[LDA] hcp Mg: lowest optical phonon frequency at Γ (imaginary shown as negative) = 130.4 1/cm
[r2SCAN] face-centered cubic Pd, under biaxial strain of -3% in the (001) plane, other dimensions fixed: calculated band gap = 0.00 eV [lab value: unstrained Pd (Fm-3m): band gap = 0 eV (a metal, no gap)]
[r2SCAN+U+rVV10] triclinic ScTi5Cl12 (P1, #1): volume per atom = 22.7 Å³ per atom
[PET-OMAD-S (machine-learned potential)] AlB2-type YB2 (P6/mmm, #191), P = 12 GPa: elastic tensor component C44 = 183.9 GPa, isotropic Poisson ratio (VRH) = 0.178, aggregate compressional wave velocity VP = 8.589 km/s, shear sound speed (polycrystalline) = 5.374 km/s, θD from elastic constants = 791.5 K
[r2SCAN] Ta3WMo2 (Amm2): longest W bond length in the first coordination shell = 2.819 angstrom
[revTPSS] L12 AgPt3 (Pm-3m, #221) (remark: doubtful: it includes the strain energy of another functional's geometry): ΔHf = 0.02 eV/atom
[r2SCAN+rVV10] RbCd4Sb3 (Cmcm): K0 = 37 GPa
[PBEsol] hcp Cd, under +1.5% shear between [0001] and [11-20]: lowest optical phonon frequency at Γ (imaginary shown as negative) = 39.15 1/cm, λep = 0.460, electron mean free path (EMFP) at 300 K = 15.53 nm [lab value: unstrained Cd (hcp, P63/mmc): electron–phonon coupling constant = 0.38]
[PBE] hexagonal Sc2OS (P6_3/mmc, #194): magnetic moment per atom = 0.00 μ_B/atom
[PBEsol] wurtzite InN (P63mc), -1.6% biaxial strain in the (0001) plane: out-of-plane strain ε⊥ for the (0001) orientation = 1.252 %
[PBEsol] hexagonal AlHfC2 (P-6m2, #187): electron-phonon resistivity at 300 K = 28.1 μΩ·cm
[TPSS] ZrW2 (Fd-3m): DOS near EF (about ±0.4 eV) = 0.487 states/eV per atom
[r2SCAN] trigonal Lu2Hf5Zr2C (P-3m1, #164): magnetic moment per atom = 0.00 μ_B/atom
[r2SCAN] scheelite HfGeO4: DOS effective mass of electrons mde = 2.55 m₀, lightest principal electron mass = 0.68 m₀, m*e along the heaviest axis = 2.21 m₀, splitting between the lowest and next conduction bands at the conduction band minimum = 0.80 eV, m*_DOS,h = 9.82 m₀, hole effective mass in the lightest direction = 2.29 m₀
[MACE-MPA-0 (machine-learned potential)] cubic InP (F-43m, #216), under biaxial strain of +2% in the (110) plane, other dimensions fixed: total energy per atom referenced to zero strain = 10.25 meV atom⁻¹, average of the two in-plane principal stresses (tension taken as positive) = 2.945 GPa
[r2SCAN+U] monoclinic TlCrVCl6 (C2/m, #12): volume per atom = 27.1 Å³ per atom
[LDA] AlBPSb (P3m1): electron band mass = 0.26 m₀
[r2SCAN] La3Ce4Th4 (I4/mmm): K0 = 39 GPa
[PBEsol] c-BAs (remark: doubtful): mass density = 5.232 g/cm3 [lab value: density = 5.22 g/cm³]
[PBE] Co2P (Fm-3m), (110) surface, no spin: work function Φ = 4.71 eV
[PBEsol] θ-TaN: unit cell dimension a = 2.924 angstrom, c lattice constant = 2.871 angstrom, mass density = 15.23 g/cm3, mean nearest-neighbour (NN) spacing = 2.216 angstrom, shortest bond length from Ta to its first coordination sphere = 2.216 angstrom, longest Ta bond length in the first coordination shell = 2.216 angstrom [lab value: a = 2.934, c = 2.883 Å (powder XRD refinement); TaN (phase not stated): density = 14.1 g/cm³ (X-ray density)]
[r2SCAN] tetragonal BaCr2As2 (I4/mmm, #139): mass density = 5.75 g/cm3, energy above the convex hull of competing phases = -62 meV atom⁻¹, cohesive energy per atom = 3.69 eV/atom, D(EF) = 0.56 per eV per atom
[r2SCAN] SnIrO4 (I41md): mass density = 9.09 g/cm3, cohesive energy per atom = 4.97 eV/atom, D(EF) = 0.123 per eV per atom
[HSE06] tetragonal RbBeNbO4 (I-4, #82): calculated band gap = 5.77 eV
[CHGNet 0.3.0 (machine-learned potential)] fluorite-type AuGa2, uniaxial [001] strain of +3%: volume per atom = 19.9 Å³ per atom [lab value: unstrained AuGa2 (Fm-3m): volume = 18.57 Å³/atom (diffraction)]
[PBEsol] cubic SnIn2 (Fm-3m, #225): lowest optical phonon frequency at Γ (imaginary shown as negative) = 89.68 1/cm
[PBE] B2PN, free-standing 2D crystal, εxx = +1.6%, other strain components zero, x ∥ shortest lattice vector: mh* (harmonic average over directions) = 0.317 m₀, total energy per atom referenced to zero strain = 4.623 meV atom⁻¹, uniaxial stress (tension positive) = 2.699 N/m
[rev-vdW-DF2] graphite (C) (P6_3/mmc, #194), free-standing 2D crystal, 4 ML: cleaving energy = 0.37 J m⁻²
[PBE] MgZnF4 (Cmmm) (remark: doubtful): mh* (harmonic average over directions) = 2.916 m₀
[r2SCAN] Ba2Ga3Si (P6/mmm): ΔHf = -0.58 eV/atom
[PET-OMat-S (machine-learned potential)] hexagonal YAuO2 (P6_3/mmc, #194): volume per atom = 16.8 Å³ per atom
[r2SCAN+rVV10] tetragonal CsCuMoSe4 (I-4, #82): orientation-averaged dn/dp = 108.51 10⁻³ per GPa, highest photoelastic stress coefficient = 132.06 per TPa, maximum acousto-optic figure of merit M2 for longitudinal waves = 740.2 10⁻¹⁵ s³/kg, Brillouin figure (n⁷p²/ρv)_max = 5577.4 10⁻⁹ m² s/kg